r2SCAN+rVV10 with HSE06 band edges predicts that C on P's site in Sr2ZnSbP (space group P21/m) has an unpaired-spin count for q = 0 of 1 and an unpaired-spin count for q = -1 of 0.00. r2SCAN+D3(BJ) predicts that TaNbPdS₆ (space group No. 8) has an E_f of -1.05 eV per atom. DFT-LDA predicts that Ba₂TlPCl₂ (space group No. 187) (under uniaxial strain of -2.25% in the [11̄00] direction) has a volume of 31.6 A^3/atom. r²SCAN gives Ag₄Zn₃In (space group No. 71) a spectral width of the hyperbolic regime of 0.00 eV and a mean interband ε″ (800–2500 nm) of 41. r²SCAN predicts that Mg2Pd4Pt2P (space group I4/mmm) has a CIELAB lightness of 78, a CIE 1976 a* coordinate of 5, a CIELAB yellow-blue coordinate b* of 4 and a C* of 6. TASK predicts that NaAcPb₂SeS₃ (space group No. 44) has a m_e* of 0.29 m₀. HSE gives the complex formed by F substituting for O and Sb substituting for Sn in rutile SnO₂ (space group No. 136) a total spin moment for q = +2 of 0 μ_B. r²SCAN predicts that Pb2EuAtF5 (space group P4/nmm) has an electric field gradient (EFG) V_zz at europium nuclei of 4.60 ×10²¹ V/m², a η_Q(Eu) of 0.00, a modulus of the europium nuclear quadrupole coupling e²Qq/h of 101 MHz, a Eu NQR frequency ν_NQR (highest line) of 30.2 MHz, an electric field gradient (EFG) V_zz at astatine nuclei of 11.0 ×10²¹ V/m² and a η_Q(At) of 0.00. r²SCAN predicts that CaZn₂TeO₆ (space group No. 146) has a conduction-band density-of-states effective mass of 0.34 m₀, a conduction band effective density of states N_c at 300 K of 5e+18 cm^-3, an energy distance from the lowest conduction band to the next of 3.57 eV, a m_h* of 7.1 m₀, a hole DOS effective mass of 9.1 m₀ and an effective density of states in the valence band at 300 K of 6.9e+20 cm^-3. r²SCAN predicts that Co2Rh2Ir3 (space group C2/m) has a 44 component of the elastic stiffness tensor in Voigt notation of 195 GPa, a 55 component of the elastic stiffness tensor in Voigt notation of 144 GPa, a 66 component of the elastic stiffness tensor in Voigt notation of 131 GPa, a 15 component of the elastic stiffness tensor in Voigt notation of -12.9 GPa, a 25 component of the elastic stiffness tensor in Voigt notation of -22.4 GPa and a 35 component of the elastic stiffness tensor in Voigt notation of 58.9 GPa. r2SCAN+D3(BJ)+SOC predicts that the (101̄0) facet of Rh₂Au₃Zn₄ (space group No. 164) (film 11.1 angstroms in thickness) (remark: doubtful: it includes the strain energy of another functional's geometry) has a surface formation energy of 1.99 J/m^2. r²SCAN gives 119Sn Mössbauer spectroscopy of LaNiAgSn₂ (space group No. 129) a ⟨δ⟩ relative to CaSnO₃ or SnO₂ of 1.77 mm/s. r²SCAN predicts that BaPdCuSi₂ (space group No. 119) has an interband contribution to ε_2 at 3 eV of 9.2 and an interband contribution to ε_2 at 5 eV of 6.8. r2SCAN+rVV10 predicts that the LiF(100)/SnF₄(001) interface has an ideal work of separation (W_sep) of 0.204 J/m^2, a smallest cross-interface atomic separation of 2.21 Å and an interface dipole potential step ΔV of 0.217 eV. r²SCAN predicts that FeNi₄Rh₄ (space group No. 139) has a magnetic moment of 1.05 μB per atom. r²SCAN gives FrPbF3 (space group R3c) an electric field gradient (EFG) V_zz at francium nuclei of -0.33 ×10²¹ V/m², a η_Q(Fr) of 0.00, an electric field gradient (EFG) V_zz at lead nuclei of -7.83 ×10²¹ V/m², a η_Q(Pb) of 0.00, an electric field gradient (EFG) V_zz at fluorine nuclei of 4.71 ×10²¹ V/m² and a η_Q(F) of 0.04. r²SCAN gives Cu₄MnS₄ (space group No. 121) a resistivity–mean free path product along the worst axis of 35.0 ×10⁻¹⁶ Ω m² and a current spin polarisation P of 100 %. HSE06+D3 predicts that In₂SiTe (space group No. 122) has an E_f of -0.07 eV per atom. r2SCAN+U gives CrVO4-type InVO₄ a volume of 13.6 A^3/atom. In the lab, InVO4 (Cmcm) shows a volume of 13.53 Å³/atom (diffraction). r2SCAN+U predicts that Cu₂AuF₆ (space group No. 15) has a Bader partial charge averaged over Cu sites of 1.39 e, a Bader partial charge averaged over Au sites of 1.24 e and a Bader partial charge averaged over F sites of -0.67 e. r²SCAN predicts that Ba2PdCuAl6 (space group R-3m) has a closest Pd–Al contact distance of 2.48 Å, a closest Cu–Al contact distance of 2.60 Å and a closest Ba–Al contact distance of 3.56 Å. r²SCAN predicts that Sr₂Ca(BO₃)₂ (space group No. 12) has an average phonon frequency of the Sr atoms of 129 1/cm, an average phonon frequency of the Ca atoms of 258 1/cm, an average phonon frequency of the B atoms of 894 1/cm and an average phonon frequency of the O atoms of 455 1/cm. HSE predicts that cubic RbNiF3 (space group Pm-3m) has a max. abs. magnetic moment per Ni atom (within atomic spheres) of 1.76 μ_B. r²SCAN gives NaSrBO₃ (space group No. 14) (calculated at 300 K) a 50% quantile of the κ_L-weighted phonon frequency distribution of 70 1/cm and a 90% quantile of the κ_L-weighted phonon frequency distribution of 253 1/cm. r2SCAN+rVV10 predicts that NbCuAu3As3 (space group P3) has a calculated E_g of 0.00 eV. r2SCAN+rVV10 predicts that Tl₄S₃ (space group No. 14) has an E_f of -0.37 eV per atom. r2SCAN with HSE06's shift predicts that amorphous silicon aluminum lithium oxide (Si₀.₅₉Al₀.₃₃Li₀.₀₈O₁.₇₁₅) (remark: a learned potential made the glass) has a calculated Tauc-plot optical bandgap of 6.645 eV and a n (λ = 633 nm) of 1.520. SG4 gives Na₃AuS₂ (space group No. 155) (constrained to the Ag₃AuS₂ lattice) a m_e* of 0.56 m₀. r²SCAN gives Hf₆RhSn₂ (space group No. 189) a 11 component of the elastic stiffness tensor in Voigt notation of 211 GPa, a 12 component of the elastic stiffness tensor in Voigt notation of 92.5 GPa, a 13 component of the elastic stiffness tensor in Voigt notation of 96.7 GPa, a 33 component of the elastic stiffness tensor in Voigt notation of 182 GPa and a 44 component of the elastic stiffness tensor in Voigt notation of 89.8 GPa. r²SCAN predicts that Er4Fe2NiCuC4 (space group P42/mmc) (remark: 4f levels left out) has a calculated E_g of 0.00 eV. r²SCAN predicts that CrPd₁₂Sn₃ (space group No. 123) has a maximum local spin magnetic moment μ_spin within a sphere of 3.37 μ_B. r²SCAN predicts that ScTi₃Pd₁₂ (space group No. 123) has a C_abs/V of a small sphere in water (400–700 nm) of 8.1 μm²/μm³ and a C_abs/V of a small sphere in water (700–1350 nm) of 1.7 μm²/μm³.